Computed values

When the point defect Li_{Ca} in CaAg2SiSe4 (space group I222) (in the growth limit that most favours this defect) is calculated with r2SCAN+rVV10 with HSE06 band edges (remark: Its formation energy is below zero at every Fermi level, so either the crystal takes up this defect in bulk, or a competing phase that would limit it isn't listed), the defect formation energy of the 0 charge state for EF at the valence band edge is -0.57 eV and the defect formation energy of the -1 charge state for EF at the valence band edge is -0.55 eV.
When Bi2InS4F (space group C2/m) is calculated with r2SCAN, the NN In–S separation is 2.54 Å, the NN Bi–S separation is 2.67 Å and the NN Bi–F separation is 2.76 Å.
We ran r2SCAN+rVV10 on R-13B1 (CBrF3) (space group P2_1/c) and found that its zz component of the C electric-field-gradient tensor in its principal axis system is -1.47 ×10²¹ V/m², its electric field gradient asymmetry η at the carbon nucleus is 0.01, its zz component of the Br electric-field-gradient tensor in its principal axis system is 82.4 ×10²¹ V/m², its electric field gradient asymmetry η at the bromine nucleus is 0.01, its Br NQCC (absolute value) is 615 MHz and its max. NQR freq. (Br) is 307 MHz.
When gadolinium disulfide (GdS2) (space group P2_1/c) is calculated with HSE06, the phonon mean free path at 50% cumulative lattice thermal conductivity at 300 K (BTE, HSE06) is 19.2 nm and the Γ_4ph/Γ_total of heat-carrying modes (300 K, BTE, HSE06) is 5.3 %.
We ran PBEsol on intermetallic RuRhGa2 (space group P4/mmm) and found that its lowest zone-centre optic mode frequency (negative when imaginary) is 94.15 1/cm, its ρph(300 K) in the ab plane is 5.882 μΩ cm, its ρph(300 K) along c is 7.257 μΩ cm, its total EPC strength λ is 0.201 and its electronic mean free path at T = 300 K is 19.50 nm.
We ran r2SCAN on YCo2CP (space group Cmcm) and found that its bulk modulus B0 is 173 GPa.
When intermetallic Ba4SrGa5Sn (space group P-6m2) is calculated with r2SCAN, the nearest-neighbour spacing d(Ga–Ga) is 2.66 Å, the NN Ba–Ga separation is 3.44 Å and the NN Sr–Sn separation is 3.44 Å.
When thallium lead plutonium chloride (TlPb2PuCl8) (space group Pmmm) is calculated with r2SCAN+rVV10, the effective DOS Nv (T = 300 K) is 4e+20 cm⁻³, the separation of the two highest valence bands in the VBM spin channel is 0.26 eV and the magnitude of the VBM offset between spin channels is 0.93 eV.
We ran r2SCAN on CaPdF4 (space group I4/mcm) and found that its VB1–VB2 splitting is 0.00 eV.
When calcium magnesium antimonide (CaMg5Sb4) (space group P-3m1) is calculated with HSE06, the calculated min. direct gap is 1.89 eV.
We ran HSE06 on BaAg2GeS4 (space group I-42m) and found that its calculated min. direct gap is 2.08 eV.
When Ba2PtAu (space group Amm2) is calculated with r2SCAN, the unscreened Drude plasma energy is 3.84 eV, the unscreened plasma energy (minimum over polarisation directions) is 3.35 eV, the lowest plasmon energy ħω_pl is 8.25 eV, the total solar absorptance of an opaque surface is 57 %, the luminous transmittance of a 10 nm thick film is 35 % and the bandwidth of hyperbolic dispersion is 0.00 eV.
When Hf2Fe2CoRhAl2 (space group P-4m2) is calculated with r2SCAN, the average partial charge on hafnium by Bader partitioning is 1.50 e, the average partial charge on iron by Bader partitioning is -1.13 e, the average partial charge on cobalt by Bader partitioning is -1.60 e, the average partial charge on rhodium by Bader partitioning is -2.24 e and the average partial charge on aluminum by Bader partitioning is 1.55 e.
When the InP(110)/GaAs(110) heterointerface is calculated with r2SCAN+rVV10 with dielectric-dependent hybrid r2SCAN band edges (remark: this method missed its lab check), the conduction band lineup (InP measured from GaAs) is -0.17 eV. In experiments on the interface of InP with GaAs, the conduction band offset is 0.43 eV (in size).
When a (100)-oriented surface of indium aluminum nitride (InAl2N3) (space group Imm2) (d_slab = 9.6 Å) is calculated with HISS, the surface ionization potential is 6.43 eV.
We ran r2SCAN on the intermetallic HoPdIn (10-10) surface (space group P-62m) (In termination above Pd) and found that its work function Φ is 4.25 eV.
We ran r2SCAN on a neutral Sr vacancy in Sr2CdZnO2Se2 (space group P3m1) (site 1b at 1/3 2/3 0.48, Sr-rich) and found that its formation enthalpy is 7.96 eV.
We ran r2SCAN on tantalum iron boride (TaFe2B2) (space group P2_1/m) and found that its saturation magnetization is 0.17 T and its DOS spin polarization at EF is -18 %.
We ran r2SCAN on potassium beryllium tin fluoride (K2BeSnF6) (space group P1) and found that its heat of formation is -3.00 eV atom⁻¹.
When intermetallic Ti2Co3Sn (space group P-3m1) is calculated with r2SCAN, the DOS at the Fermi level is 0.26 per eV per atom.
We ran an estimate of Ce³⁺'s light (PBEsol ΔSCF and a learned potential's force constants, scaled to measurement) on GdH9C6O9 (space group P2_1) and found that its estimated Ce³⁺ 5d→4f emission energy is 3.53 eV.
We ran HSE06 + spin-orbit coupling on electrons in CaPb2UO6 (space group P21/c) (remark: The electrons are so heavy that they may hop rather than move in bands, which the calculation assumes) and found that its S (600 K, doping 1e+18 cm⁻³) is -805 μV/K, its S (600 K, doping 1e+19 cm⁻³) is -606 μV/K, its S (600 K, doping 1e+20 cm⁻³) is -408 μV/K and its S (600 K, doping 1e+21 cm⁻³) is -208 μV/K.
When intermetallic Zr4Ir3Pt (space group Pm) is calculated with r2SCAN, the NN Zr–Ir separation is 2.63 Å and the NN Zr–Pt separation is 2.72 Å.
When amorphous Ge7Si9Sb23Se34.2S26.8 is calculated with a learned potential, the mass density (ρ) is 3.921 g/cm^3, the total atomic number density is 33.166 atoms/nm³ and the average coordination number is 2.619.